[r²SCAN+SOC] TaCo2Al (space group Fm-3m), -2.25% biaxial strain in the (001) plane, other dimensions held: density of states within about 0.2 eV of the Fermi level = 0.206 states/eV per atom, largest spin moment on one atom = 1.130 μB, largest orbital moment on one atom, in size = 0.044 μB [observed: unstrained TaCo2Al (Fm-3m): ordered moment 0.75 μB (for Co)]
[PBEsol] intermetallic TaRh2Zn (space group Pmmm): density of states within about 0.2 eV of the Fermi level = 0.495 states/eV per atom, mean Fermi velocity = 5.066 10⁵ m/s, shear modulus (Hill average) = 86.03 GPa, Young's modulus (Hill average) = 229.2 GPa, Drude plasma energy (mean over directions) = 5.375 eV, resistivity times mean free path, ρλ (mean over directions) = 10.03 10⁻¹⁶ Ω m²
[LDA] intermetallic Rh6NiCu (space group C2/m): density of states within about 0.2 eV of the Fermi level = 1.385 states/eV per atom, spin polarisation near the Fermi level = -4.18 %, largest spin moment on one atom = 0.398 μB
[PBEsol+SOC] ordered Sn0.5Ge0.25Si0.25 (space group C2): density of states within about 0.2 eV of the Fermi level = 0.023 states/eV per atom